First-principles data

| Formula | Symmetry | System | Functional | net magnetic moment μ [μB/atom] | experiment |
|---|---|---|---|---|---|
| Sc5Co4In intermetallic | P4/mmm, No. 123 | - | r2SCAN | 0.2 | - |
| CoPt3 | Pm-3m | - | r2SCAN+D4 | 0.8 | saturation moment per atom = 0.61 μB |
| AcMo(BO3)2 | R-3 | - | r2SCAN+U | 0.3 | - |
| V2SbP3O12 | C2/c, No. 15 | - | r2SCAN+U | 0.0 | - |
| PuOs2 intermetallic | Fd-3m, No. 227 | - | r2SCAN | 1.3 | - |
| NiC4N2H8O4 | C2/m, No. 12 | 2D form, 2 layers | r2SCAN+rVV10 | 0.1 | - |
| barium strontium copper oxide BaSrCuO3 | C2/m, No. 12 | - | r2SCAN | 0.0 | - |
| strontium indium aluminum telluride SrInAlTe4 | P4/nbm, No. 125 | - | r2SCAN | 0.0 | - |
| palladium scandium oxide PdSc3O6 | R-3, No. 148 | - | r2SCAN | 0.0 | - |
| Ba2Sr2Y2Cu6O13 | Fmm2 | - | r2SCAN | 0.0 | - |
| hexagonal NbSi2 | - | - | revPBE+D3 | 0.0 | - |
| PbPTe3 | R-3, No. 148 | - | HSE06+D3 | 0.0 | - |
| Cs6As2Se7 | P2_1, No. 4 | - | HSE06+D3 | 0.0 | - |
| potassium nickel cobalt selenide KNiCoSe2 | I-4m2, No. 119 | - | PBEsol | 0.0 | - |
| Sc3ZrCo8 intermetallic | R3m, No. 160 | - | r2SCAN | 0.7 | - |
| AlC2N | R-3m, No. 166 | - | r2SCAN | 0.0 | - |
| TiGeVO6 | P-42_1m, No. 113 | - | r2SCAN+U | 0.0 | - |
| copper iron bromide Cu2FeBr6 | C2/c, No. 15 | - | r2SCAN+U+rVV10 | 0.1 | - |
| LaYAl | P-6m2 | - | r2SCAN | 0.0 | - |
| cobalt manganese fluoride CoMnF6 | R-3, No. 148 | - | PBEsol | 0.0 | - |
| yttrium silver nickel fluoride YAgNiF6 | P-31c, No. 163 | - | r2SCAN+U | 0.0 | - |
| barium cadmium oxide Ba2Cd3O5 | Immm, No. 71 | - | r2SCAN | 0.0 | - |
| lanthanum cobalt zinc carbide La2CoZnC | P4/mmm, No. 123 | - | r2SCAN | 0.0 | - |
| cadmium iron mercury telluride Cd2FeHgTe4 | Pmm2, No. 25 | - | N12 | 0.0 | - |